We ran HSE06 on Zn2Hg2SSeTe2 (space group #42) and found that its volume is 28.1 Å³ per atom.
We ran MACE-MPA-0 (machine-learned potential) on Sr2PtCoSi2 (space group P-4m2) (-0.8% biaxial strain in the (001) plane) (remark: doubtful: it relaxed to a cell whose proportions differ from the given one's by over 8%) and found that its volume is 23.6 Å³ per atom.
We ran r2SCAN on La5In4Ge (space group #123) and found that its volume is 29.9 Å³ per atom.
We ran r2SCAN+rVV10 on C7H5MgNO5 (space group #14) and found that its volume is 9.6 Å³ per atom.
When HfZr3O (space group #221) is calculated with r2SCAN, the volume is 18.6 Å³ per atom.
We ran LDA on Hf2C (space group P-3m1) and found that its volume is 15.6 Å³ per atom.
We ran BEEF-vdW on TiPtSSe3 (space group #6) and found that its volume is 23.2 Å³ per atom.
We ran r2SCAN on BaPu2F8 (space group #2) and found that its volume is 15.4 Å³ per atom.
When Na3LiPu2Te6 (space group #12) is calculated with r2SCAN+rVV10, the volume is 30.9 Å³ per atom.
We ran r2SCAN+rVV10 on AuGaSe2 (space group #84) and found that its volume is 28.5 Å³ per atom.
When BeAl2SiAs4 (space group #121) is calculated with PET-OMat-S (machine-learned potential), the volume is 21.5 Å³ per atom.
We ran r2SCAN on Sc2W3N6 (space group #193) and found that its volume is 10.8 Å³ per atom.
When InGaAsP (space group #115) is calculated with r2SCAN-L, the volume is 24.3 Å³ per atom.
We ran r2SCAN on ScZr2NbC4 (space group #10) and found that its volume is 12.4 Å³ per atom.
When Sr2Cu6As3 (space group #189) is calculated with r2SCAN, the volume is 19.2 Å³ per atom.
When CsBiMnCl6 (space group #149) is calculated with r2SCAN+rVV10, the volume is 34.0 Å³ per atom.
When YZr5 (space group Cm) is calculated with r2SCAN, the volume is 24.6 Å³ per atom.
When Ti3IrPdIn3 (space group #174) is calculated with r2SCAN, the volume is 17.9 Å³ per atom.
We ran r2SCAN on B8 beryllium selenide and found that its volume is 14.8 Å³ per atom.
We ran r2SCAN+rVV10 on CsCuZnTe2 (space group #67) and found that its volume is 32.3 Å³ per atom.
When ordered Mg0.5Zn0.5Pd (space group #65) is calculated with PBEsol, the volume is 14.4 Å³ per atom.
When Pa2Np2S7 (space group #8) is calculated with r2SCAN, the volume is 22.1 Å³ per atom.
We ran PET-OMat-S (machine-learned potential) on sphalerite-type cadmium selenide and found that its volume is 29.9 Å³ per atom. Experimentally, CdSe (P63mc) has a volume of 28.05 Å³/atom (diffraction).
We ran r2SCAN on RbLu(SeO4)2 (space group #12) and found that its volume is 17.9 Å³ per atom.